DFT (r2SCAN) gives Zr$_{4}$CrBi$_{2}$ [I4/mcm] a magnetic moment of 0.00 μB per atom.
r²SCAN+rVV10 gives AgBiSe$_{3}$ [Cmcm] a bandgap calculated with spin–orbit coupling (SOC) of 0.00 eV.
r²SCAN+rVV10 predicts that Sr2ZnBi2 [Ibam] has a colour parameter L* of 72, a CIELAB a* of 1, a b* value of -3 and a C* value in CIELAB color space of 3.
r²SCAN+U predicts that BiCrHfO$_{6}$ [P4$_{2}$nm] has a mean atomic volume of 12.1 A^3/atom.
r²SCAN+rVV10 gives amorphous Si–Al–Ca–O–N (26.8 at.% Si, 12.4 at.% Al, 2.1 at.% Ca, 28.2 at.% O and 30.6 at.% N) (remark: a learned potential made the glass) a harmonic specific heat at 500 K of 0.966 J/(g K) and a harmonic specific heat at 600 K of 1.03 J/(g K).
MACE-MPA-0 (machine-learned potential) predicts that CuCdAlS3 [Cm] (-2% biaxial strain in the (001) plane) has an energy difference ΔE with respect to the unstrained lattice of 4.481 meV per atom and an average of the two in-plane principal stresses (tension taken as positive) of -1.716 GPa.
r²SCAN+rVV10 predicts that amorphous Zn58Sn31Mg11 oxide (remark: a learned potential made the glass; this method failed its lab check; its conductivities tend to be low) has a thermal conductivity at 600 K from Allen-Feldman theory of 0.922 W/(m K).
DFT (r2SCAN) predicts that L21 Cu$_{2}$TiIn has a magnetic moment of 0.00 μB per atom.
Measurements on EuAgAs (P63/mmc) find a volume of 23.86 Å³/atom (diffraction). DFT (PBEsol) gives EuAgAs [P63/mmc] a mean atomic volume of 22.2 A^3/atom.
r²SCAN+U predicts that Sr$_{3}$Mn$_{2}$O$_{6}$ [I4/mmm] has an energy above the hull (EAH) of 27 meV per atom and a density of 5.26 g/cm³.
DFT (r2SCAN) predicts that Ti$_{3}$MnIr$_{2}$ [P4/mmm] has a minimum titanium–manganese bond distance d$_{min}$ of 2.57 Å and a minimum titanium–iridium bond distance d$_{min}$ of 2.66 Å.
r²SCAN+rVV10 predicts that RbYbSb [P4/nmm] has an energy above the hull (EAH) of 0.0 meV per atom, an E$_{coh}$ of 2.88 eV per atom, a density of 5.35 g/cm³ and a SOC-corrected formation energy of -0.899 eV per atom.
PBEsol+SOC predicts that Co$_{3}$Sn$_{4}$ [R-3m] has a magnetic moment of 0.20 μB per atom.
r²SCAN+rVV10 shifted to the HSE06 gap predicts that AgTeSe [P1] has a static refractive index n(0) of 3.37, a high-frequency relative permittivity of 11.3, a 589 nm refractive index of 4.07, a birefringence in the long-wavelength limit of 0.784, a birefringence at a wavelength of 589 nm of 1.638 and an E$_{onset}$ (direct absorption, α = 1/μm) of 0.93 eV.
r²SCAN+rVV10 predicts that RbMg$_{4}$As$_{2}$P [P4/mmm] has a basal-plane hole effective mass of 1.2 m_0 and a c-axis hole mass m$_{h}$,c of 0.54 m_0.
DFT (r2SCAN) gives the (011) Mg$_{6}$In$_{5}$Sn surface [Immm] (terminated by half a plane of Mg, with In, Mg, In, Mg, In, Mg, In, Mg and In beneath) a work function φ of 3.83 eV.